Computed values

Q: What does r²SCAN give for the (001) surface plane of orthorhombic SmPtSn (Pnma, No. 62) (terminated by Sm over PtSn)?
A: The Δz of surface Sm (positive away from the slab center) is -0.23 Å.

Q: What does LDA give for a neutral Fe vacancy in marcasite FeS2 (Pnnm) (24-atom cell, Fe-rich)?
A: The defect formation enthalpy ΔHf is 3.5 eV.

Q: What does PBEsol give for cubic Ni3SnN (Pm-3m, No. 221) (ε_biax = +3% in the (111) plane)?
A: The softest optical mode frequency at q = 0 (negative if unstable) is -78.50 cm^-1.

Task: estimate the r2SCAN+rVV10 result for amorphous (Y2O3)0.325(ZrO2)0.397(HfO2)0.278 (remark: a learned potential made the glass).
Answer: mass density (ρ) 6.15 g/cm^3

Q: What does r²SCAN give for monoclinic BaLaAgO3 (P2_1/m, No. 11)?
A: The elastic constant C46 is -0.2 GPa.

Task: estimate the PBEsol result for Ga6N5As (P31m).
Answer: softest optical mode frequency at q = 0 (negative if unstable) 110.5 cm^-1

Task: estimate the r2SCAN+rVV10 result for C13H21Cl2FN2Pd (P-1).
Answer: electron eff. mass (5° off the (100) normal) 4.4 mₑ, effective mass mn* for electrons 15° away from the c axis 8.7 mₑ and effective mass of electrons at an angle of 2° to the crystallographic b axis 23 mₑ

Q: What does HSE06+SOC give for orthorhombic AgIn2SbTe2 (Cmc2_1, No. 36)?
A: The undoped a-axis Seebeck coefficient at 300 K is -593 μV K⁻¹, the undoped a-axis Seebeck coefficient at 600 K is -336 μV K⁻¹, the undoped a-axis Seebeck coefficient at 900 K is -269 μV K⁻¹, the undoped b-axis Seebeck coefficient at 300 K is -396 μV K⁻¹, the undoped b-axis Seebeck coefficient at 600 K is -241 μV K⁻¹ and the undoped b-axis Seebeck coefficient at 900 K is -197 μV K⁻¹.

Task: estimate the GW (G₀W₀@r2SCAN) result for K2SF4Cl2 (I4/m).
Answer: calculated Eg (direct) 4.451 eV

Q: What does r2SCAN+rVV10, by a search for non-collinear orders give for La4Tc3O10(OH)4 (C2)?
A: The net magnetic moment (non-collinear calculation) is 0.00 μB per formula unit.

Task: estimate the PBEsol result for orthorhombic Bi2GeO5 (Cmc2_1, No. 36) (ε_biax = -3% in the (001) plane).
Answer: atomic volume 14 Å³/atom
Experiment gives unstrained Bi2GeO5 (Cmc21) a volume of 14.46 Å³/atom (diffraction).

Task: estimate the r²SCAN result for orthorhombic Ca2LaZn4Si4 (Immm, No. 71).
Answer: volume-specific absorption cross-section σ_abs/V of a small sphere in H₂O (400–700 nm) 10 μm²/μm³ and volume-specific absorption cross-section σ_abs/V of a small sphere in H₂O (700–1350 nm) 6.4 μm²/μm³

Q: What does LDA give for orthorhombic CoPtFe (Imm2, No. 44)?
A: The DOS near EF (about ±0.2 eV) is 1.245 states/eV per atom, the average vF is 2.610 10⁵ m/s, the spin polarization near EF is -47.78 % and the maximum spin magnetic moment on a single atom is 2.603 Bohr magnetons.

Task: estimate the MACE-MPA-0 (machine-learned potential) result for orthorhombic Hf2ZrNb6Mo3 (Cmmm, No. 65).
Answer: bulk elastic modulus 169 GPa

Q: What does r²SCAN give for Mo3Rh5 (Amm2)?
A: The first-neighbor distance r(Rh–Rh) is 2.68 Å and the minimum molybdenum–rhodium bond distance d_min is 2.69 Å.

Q: What does PET-OMat-S (machine-learned potential) give for rhombohedral Nb4TiC5 (R-3m, No. 166)?
A: The G_VRH is 161.6 GPa, the modulus of elasticity (Hill average) is 406.1 GPa, the stiffness matrix element C11 is 485.8 GPa, the stiffness matrix element C12 is 162.9 GPa, the stiffness matrix element C13 is 187.7 GPa and the stiffness matrix element C33 is 456.6 GPa.

Task: estimate the r²SCAN result for tetragonal CuHg2BSe4 (I-4, No. 82).
Answer: single-axis rms displacement u_rms (Cu, 298 K) 0.134 Å, single-axis rms displacement u_rms (Hg, 298 K) 0.163 Å, single-axis rms displacement u_rms (B, 298 K) 0.098 Å and single-axis rms displacement u_rms (Se, 298 K) 0.107 Å

Q: What does r2SCAN+rVV10 give for amorphous (Ta2O5)0.53(Nb2O5)0.47 (remark: a learned potential made the glass; the cells have voids; this method failed its lab check; its conductivities tend to be low)?
A: The thermal conductivity (Allen-Feldman, 100 K) is 0.332 W m-1 K-1, the thermal conductivity (Allen-Feldman, 150 K) is 0.444 W m-1 K-1, the thermal conductivity (Allen-Feldman, 200 K) is 0.523 W m-1 K-1, the thermal conductivity (Allen-Feldman, 250 K) is 0.580 W m-1 K-1, the thermal conductivity (Allen-Feldman, 400 K) is 0.678 W m-1 K-1 and the thermal conductivity (Allen-Feldman, 500 K) is 0.711 W m-1 K-1.

Task: estimate the r²SCAN result for trigonal SrMgPd2Zn2 (P-3m1, No. 164).
Answer: atomic volume 20 Å³/atom

Q: What does r²SCAN give for hexagonal Ti3PdPtIn3 (P-6, No. 174)?
A: The average QTAIM atomic volume of Ti is 11.3 Å3, the average QTAIM atomic volume of Pd is 21.3 Å3, the average QTAIM atomic volume of Pt is 23.2 Å3 and the average QTAIM atomic volume of In is 22.2 Å3.

Task: estimate the r2SCAN+SOC result for the (11-20) surface plane of hexagonal CaHSBr (P6_3mc, No. 186) (8.7 Å thin film).
Answer: surface electron affinity 2.0 eV

Q: What does r2SCAN+rVV10 give for amorphous Si45C16N39 (at.%, ρ = 2.666 g/cm³) (remark: a learned potential made the glass; this method failed its lab check; its conductivities tend to be low)?
A: The thermal conductivity (Allen-Feldman, 600 K) is 1.57 W m-1 K-1.

Q: What does r²SCAN give for a neutral P vacancy in tetragonal Zn2SnSiP4 (I-4, No. 82) (P-rich)?
A: The defect formation enthalpy ΔHf is 2.5 eV.

Task: estimate the r²SCAN result for orthorhombic SrRhN4 (Fmmm, No. 69).
Answer: atomic volume 14 Å³/atom

Q: What does r2SCAN+rVV10 give for tetragonal In2SnSe (I-42d, No. 122)?
A: The percent change in lattice parameter a per 1% change in volume is 0.35 and the relative change in cell parameter c (%) for a relative volume change of 1% is 0.30.

Task: estimate the r2SCAN+SOC result for hexagonal Rb3TeS2 (P-62m, No. 189).
Answer: energy separation of the spin-split valence bands 0.00 meV and spin splitting of the conduction band 0.00 meV

Task: estimate the r²SCAN result for monoclinic Ti2(PO4)2(SeO4) (Cc, No. 9).
Answer: electron density-of-states effective mass 7.6 mₑ, conduction-band effective DOS at 300 K 5.2e+20 cm^-3, gap to the next-higher conduction band 0.00 eV, hole effective mass 5.6 mₑ, hole DOS effective mass 6.7 mₑ and 300 K effective density of valence-band states NV 4.4e+20 cm^-3

Q: What does r²SCAN give for the (10-10) surface plane of hexagonal Sr3Co(CN)3 (P6_3/m, No. 176) (terminated by N over Sr, from the bulk band edges)?
A: The surface electron affinity is 1.3 eV.

Q: What does r2SCAN+SOC give for monoclinic K2BaI4 (C2/m, No. 12)?
A: The energy separation of the spin-split valence bands is 0.00 meV, the valence-band spin-splitting coefficient α is 0.00 eV Å, the spin splitting of the conduction band is 0.00 meV and the spin-splitting coefficient αCB is 0.00 eV Å.

Task: estimate the r2SCAN+rVV10 result for rhombohedral Zr2BCl2 (R-3m, No. 166).
Answer: calculated E_gap 0.0 eV

Task: estimate the Boltzmann equation in PET-MAD, on a structure that the potential relaxed and DFT didn't result for rhombohedral LaInSe2 (R-3m, No. 166) (temperature: 300).
Answer: average phonon linewidth as a percentage of frequency at 300 K from a BTE calculation with a machine learning potential (MLP) 14.66 %

Q: What does HSE06 give for interstitial H in amorphous La2Si2O7 (mean over sites) (remark: this method failed its lab check; a learned potential made the glass)?
A: The (+/0) charge transition level above the VBM is 5.11 eV, the (+/0) charge transition level below the CBM is 0.72 eV, the (0/-) charge transition level above the VBM is 2.43 eV, the (0/-) charge transition level below the CBM is 3.40 eV, the (+/-) charge transition level above the VBM is 3.77 eV and the (+/-) charge transition level below the CBM is 2.06 eV.